Calculated properties

Y2TiCo16 in R3m
functional: r2SCAN meta-GGA
atomic volume: 13 Å³/atom

ScZrPdZn in P4mm
functional: r2SCAN meta-GGA
atomic volume: 18 Å³/atom

ordered Sr0.5Ca0.5IrFeSi2 in C222
functional: r2SCAN meta-GGA
atomic volume: 17 Å³/atom

SrLaAuGa in F-43m
functional: PET-OMat-S (machine-learned potential)
atomic volume: 28 Å³/atom

Ag2Zn4Al in R-3m
functional: r2SCAN meta-GGA
atomic volume: 16 Å³/atom

In4GaSn2 in R-3m
functional: r2SCAN meta-GGA
atomic volume: 27 Å³/atom

Y3HfRh4 in P4/mmm
functional: r2SCAN meta-GGA
atomic volume: 19 Å³/atom

Ti2WO6 in P-1
functional: r2SCAN+U
atomic volume: 12 Å³/atom

CdZnSnSe4 in I-4, ε_biax = -1% in the (001) plane
functional: PBEsol+D3(BJ)
atomic volume: 25 Å³/atom

Lu6CoRhNi4 in I4/mmm
functional: MACE-MPA-0 (machine-learned potential)
atomic volume: 18 Å³/atom

W2CoAl3 in R-3m
functional: SevenNet-l3i5 (machine-learned potential)
atomic volume: 14 Å³/atom

Si2BAs in I-42d
functional: r2SCAN meta-GGA
atomic volume: 16 Å³/atom

indium niobate in I41md
functional: DFT (PBEsol)
atomic volume: 12 Å³/atom
experiment: InNbO4 (P2/c): volume = 11.96 Å³/atom (diffraction)

Sc3As2Bi in P-3m1
functional: HISS
atomic volume: 22 Å³/atom

V3Cr in P4/mmm
functional: DFT (PBEsol)
atomic volume: 12 Å³/atom

NaNbSiO5 in P21/c
functional: r2SCAN meta-GGA
atomic volume: 12 Å³/atom